[measured] TbCo2Si2 (I4/mmm, polycrystal, for Tb, 4.2 K): ordered moment = 8.8 μB